Calculated properties

1. PbPtF$_{4}$ (I4/mcm): DFT-HSE06 computed band gap 3.63 eV
2. PtSi2O6 (C2/m): r2SCAN+rVV10 formation energy -2.15 eV per atom
3. Tl$_{4}$OCl$_{2}$ (P4/mmm): r2SCAN+rVV10 density 7.20 g/cm³, energy above competing phases 108 meV/atom, cohesive energy 3.00 eV/atom
4. KIO3 (Pc): r2SCAN+rVV10 formation energy -1.05 eV per atom; vs measured: KIO3 (monoclinic): formation enthalpy = -121.5 kcal/mol, or -1.054 eV/atom (298 K)
5. MnSeO$_{3}$ (P$\bar{3}$1m), double counting: following, kelvin: 600: PBEsol+DMFT at 600 K, paramagnetic gap of the paramagnet by DMFT 4.5 eV, paramagnet's largest lasting local moment along one axis by DMFT 4.8 μB, largest instantaneous local moment along one axis by DMFT 4.85 μB
6. NaGe6As6 (C2/m): DFT-r2SCAN magnetic moment 0.00 μB per atom
7. spinel LiRh$_{2}$O$_{4}$, double counting: following, kelvin: 600: PBEsol+DMFT at 600 K, paramagnetic paramagnet's gap by DMFT 0.0 eV, mass enhancement by DMFT 1.4, electronic heat capacity coefficient γ by DMFT, per formula unit 29.4 mJ/(mol K²), paramagnet's largest lasting local moment along one axis by DMFT 0.3 μB, largest instantaneous local moment along one axis by DMFT 1.22 μB
8. Hf$_{2}$Au (I4/mmm): PET-OMat-S (machine-learned potential) formation energy -0.45 eV per atom
9. VMoB$_{3}$ (Cmcm): DFT-r2SCAN width of the hyperbolic range of photon energy 0.00 eV, chroma C* 9, lightness L* 79, redness a* 3, yellowness b* 9, least plasma energy over polarisations 4.21 eV
10. CaRhBeSi$_{2}$ (P4/nmm), temperature: 300: self-consistent phonons (a learned potential corrected by PBEsol, on DFT's structure as the potential relaxed it when warm) lowest static frequency in the superlattice at 300 K by SCPH in a potential corrected to PBEsol -35 cm⁻¹, static frequency of the softest mode that doubles the cell at 300 K by SCPH in a potential corrected to PBEsol -35 cm⁻¹, static frequency of the lowest optical mode at Γ at 300 K by SCPH in a potential corrected to PBEsol 11 cm⁻¹, anharmonicity σ at 300 K by SCPH in a potential corrected to PBEsol 0.23, volume at 300 K by SCPH in a potential corrected to PBEsol 15.81 Å³ per atom, vibrational free energy at 300 K by SCPH in a potential corrected to PBEsol 18.3 meV per atom
11. Cs$_{2}$KAu$_{3}$Bi$_{2}$ (R3m): r2SCAN+rVV10 density 7.89 g/cm³, cohesive energy 2.81 eV/atom
12. D022 NbPd3 (I4/mmm): DFT-PBEsol density 11.45 g/cm³, mean distance to the nearest neighbour 2.740 Å, lattice constant a 3.875 Å, lattice constant c 7.964 Å, mean distance from the Pd site to its 12 nearest neighbours 2.765 Å; vs measured: a = 3.895, c = 7.913 Å (diffraction)
13. ThIrBeSi2 (I4mm): rev-vdW-DF2 magnetic moment 0.00 μB per atom
14. AcZnAsO (P4/nmm): DFT-r2SCAN density 7.80 g/cm³, energy above competing phases -151 meV/atom, cohesive energy 4.75 eV/atom
15. FeRh$_{8}$ (I4/mmm): DFT-r2SCAN volume 13.6 Å³ per atom
16. rock-salt TiC (Fm$\bar{3}$m): DFT (LDA) density of states within about 0.2 eV of the Fermi level 0.149 states/eV per atom, shear modulus (Hill average) 197.1 GPa, Young's modulus (Hill average) 480.2 GPa, elastic constant C11 592.7 GPa, elastic constant C12 129.7 GPa, elastic constant C44 177.0 GPa; vs measured: shear modulus = 182 GPa (cubic, polycrystal, 293 K, isotropic average from single-crystal data), Young's modulus = 460 GPa (cubic, ceramic, approximate), C11 = 500 GPa (NaCl structure), C12 = 110 GPa (single crystal), C44 = 175 GPa (NaCl structure)